lanthanum orthoantimonate [C2/c, No. 15]
functional: PBEsol
computed minimum direct band gap: 2.405 eV

thortveitite (scandium disilicate) [C2/m, No. 12], under 6 GPa pressure
functional: DD-RSH-CAM
computed minimum direct band gap: 8.839 eV

Ag3AsS3Te [R3m, No. 160]
functional: HSE06
computed minimum direct band gap: 1.345 eV

Sr4OSe3 [Pmmm]
functional: WC+SOC
computed minimum direct band gap: 1.742 eV

HgSc2Se2Te2 [C2, No. 5]
functional: r2SCAN0
computed minimum direct band gap: 2.931 eV

ZrSiN2O [Cc, No. 9]
functional: HSE06
computed minimum direct band gap: 4.691 eV

rhombohedral S [R-3], -2.25% biaxial strain in the (11-20) plane, other dimensions held
functional: DD-r2SCANH
computed minimum direct band gap: 4.000 eV
median of the energy distribution of optical transitions: 7.916 eV

Mo2CrS2Se4 [P3m1, No. 156], ε_biax = -3% in the (0001) plane, all other strains zero
functional: HSE06
remark: not the ground state; doubtful
computed minimum direct band gap: 0.206 eV

MgSnPAs [I2_12_12_1, No. 24], at the lattice parameters of CdSnPAs
functional: HSE12
computed minimum direct band gap: 1.809 eV

Pb2Hg2ZnTe5 [I-4m2, No. 119], at the lattice parameters of Cd2Hg2ZnTe5
functional: B3PW91
computed minimum direct band gap: 1.506 eV

cadmium diarsenide [P2_1/c, No. 14], (0 0 1) surface plane, slab thickness = 8.2 Å
functional: HSE06
remark: doubtful: the cells may differ in a second way, such as a distortion that only some of them made, so their differences needn't come from the stated change
computed minimum direct band gap: 1.051 eV

BaSiP2O8 [C2/m, No. 12], uniaxial strain ∥ [010]: -1%
functional: BLYP
computed minimum direct band gap: 5.753 eV

Sr2SiO4 [Fddd]
functional: DD-r2SCANH
computed minimum direct band gap: 7.805 eV

strontium titanate [R3c, No. 161]
functional: DD-RSH-CAM
computed minimum direct band gap: 4.463 eV
experimental value: SrTiO3 (perovskite, Pm-3m): smallest direct gap = 3.75 eV (ellipsometry)

ZrTiSnS6 [P3m1, No. 156], at the lattice parameters of ZrTiSnSe6
functional: HSE06+D3(BJ)
computed minimum direct band gap: 1.411 eV

Ga4GeO4 [Cmc21]
functional: HSE06
computed minimum direct band gap: 2.826 eV

Ruddlesden-Popper barium orthostannate [I4/mmm, No. 139], uniaxial strain ∥ [110]: +1%
functional: r2SCANh
computed minimum direct band gap: 4.636 eV
median of the energy distribution of optical transitions: 10.04 eV

Sn2TiS3Se3 [P3m1, No. 156], under 1 GPa pressure
functional: DSH
computed minimum direct band gap: 1.418 eV

InAl3STe5 [Cm], at 1.5 GPa
functional: HSE06
computed minimum direct band gap: 1.177 eV
directional harmonic mean hole mass ⟨1/mh*⟩⁻¹: 0.437 m₀

wolframite-type magnesium molybdate
functional: HISS
computed minimum direct band gap: 4.653 eV
experimental value: MgMoO4 (C2/m): band gap = 4.97 eV (single crystal, optical absorption edge)

SbAlCl6 [C2/m, No. 12], biaxially strained by -1% in the (010) plane
functional: HSE06+D3
computed minimum direct band gap: 4.603 eV
E_strained − E_unstrained: 0.216 meV atom⁻¹
average of the two in-plane principal stresses (tension taken as positive): -0.066 GPa

KHgInBr6 [P312, No. 149]
functional: HSE06
computed minimum direct band gap: 3.313 eV

PtZr2S3Se3 [R3, No. 146]
functional: B3LYP
computed minimum direct band gap: 2.301 eV
median of the energy distribution of optical transitions: 4.516 eV

Ca2AlTaO6 [Fm-3m, No. 225]
functional: mTASK
computed minimum direct band gap: 4.928 eV